Computed values

Q: What does r2SCAN+rVV10 give for the (001) surface of Li2BaTiSe4 (space group I-42m)?
A: The γ_surf is 0.53 J m⁻².

Task: estimate the r2SCAN result for Sn3RhCo3Ge3Te6 (space group R-3, no. 148).
Answer: ρ 7.36 g/cm^3, decomposition energy ΔEd (compound minus competing phases) 18 meV atom⁻¹ and E_coh 3.66 eV atom⁻¹

Q: What does r2SCAN, for the best-conducting or the mean polarisation give for Sr2PtSi3 (space group P6/mmm) (remark: above a zero of ε1 at 0.52 eV that is too damped to count)?
A: The lowest plasmon excitation energy (polarization-averaged or polarized along the best-conducting direction) is 13.52 eV.

Task: estimate the r2SCAN result for La2Cu(SeO3)4 (space group P21/c).
Answer: nearest-neighbour bond length d(Se–O) 1.68 angstrom, nearest-neighbour bond length d(Cu–O) 1.91 angstrom and nearest-neighbour bond length d(La–O) 2.49 angstrom

Task: estimate the PET-MAD-S 1.6 (machine-learned potential) result for rock-salt lanthanum monotelluride.
Answer: cell volume per atom 33.5 Å^3/atom
In the lab, it shows a volume of 33.32 Å³/atom (diffraction).

Q: What does r2SCAN give for Nd3Cu4Ge4 (space group Immm)?
A: The cell volume per atom is 18.8 Å^3/atom.

Task: estimate the r2SCAN result for MoCr3La2Sr2O12 (space group C2/m, no. 12) (remark: not an altermagnet).
Answer: current spin polarization along the optimal direction 0.00 %, maximum altermagnetic spin splitting 0.00 eV and average altermagnetic (AM) splitting of opposite-spin bands 0.000 eV

Task: estimate the r2SCAN result for NbTi2Si2 (space group P4/mbm, no. 127).
Answer: cell volume per atom 15.3 Å^3/atom